First-principles data

Q: What does r2SCAN+D3(BJ)-ATM give for LaZrTaO<sub>6</sub> [No. 163] (on the lattice of LaTiTaO6)?
A: The calculated smallest direct gap is 4.892 eV.

Task: estimate the HSEsol result for NaCl-type hafnium monocarbide.
Answer: density of states within about 0.4 eV of the Fermi level 0.101 states/eV per atom

In experiments on Y2Ge2O7 (P41212), the volume is 13.02 Å³/atom (diffraction).
Task: estimate the r2SCAN result for yttrium digermanate [No. 14].
Answer: volume 14 Å³ per atom

Task: estimate the r2SCAN result for Ca<sub>2</sub>AgAu<sub>4</sub>Zn<sub>3</sub> [No. 115].
Answer: resistivity times mean free path along worst axis 18.9 ×10⁻¹⁶ Ω m²

Task: estimate the r2SCAN result for Ti3In [I4/mmm].
Answer: reflectance (450 nm) 53 %, reflectance (550 nm) 55 %, reflectance (633 nm) 57 % and reflectance (650 nm) 58 %

Task: estimate the r2SCAN result for Sc2PtSi3 [Fmmm].
Answer: bulk modulus 123 GPa

Task: estimate the r2SCAN result for Ni5Pd4 [I4/mmm].
Answer: absorption of a small sphere in water (400 to 700 nm) 17 μm²/μm³ and absorption of a small sphere in water (700 to 1350 nm) 3.1 μm²/μm³

Task: estimate the LDA result for In6O [R-3m].
Answer: density of states within about 0.4 eV of the Fermi level 0.375 states/eV per atom

Q: What does r2SCAN+rVV10 with HSE06 band edges give for orthorhombic KAs(001) grown on tetragonal tristrontium silicate (101)?
A: The valence offset (film less substrate) is 2.80 eV and the conduction offset (film less substrate) is -1.46 eV.

Q: What does r2SCAN give for Sr<sub>3</sub>Rh<sub>8</sub>B<sub>6</sub> [No. 69]?
A: The plasma frequency is 3.27 eV, the rms Fermi velocity is 4.60 ×10⁵ m/s, the resistivity times mean free path is 22.2 ×10⁻¹⁶ Ω m², the lowest plasma frequency is 3.12 eV, the highest plasma frequency is 3.43 eV and the resistivity times mean free path along best axis is 20.9 ×10⁻¹⁶ Ω m².

Q: What does PBEsol give for Ce<sub>2</sub>Ir<sub>3</sub>PdSi<sub>4</sub> [No. 115] (at 7.5 GPa) (remark: doubtful: the average over energy may be far from the value at the Fermi level itself, and can even change the other way)?
A: The density of states within about 0.2 eV of the Fermi level is 0.964 states/eV per atom.

Q: What does PBEsol give for TaRuCoAl [No. 216]?
A: The density is 11.17 g/cm³, the mean distance to the nearest neighbour is 2.609 Å, the lattice constant a is 6.025 Å and the mean distance from Ta to its 8 nearest neighbours is 2.609 Å.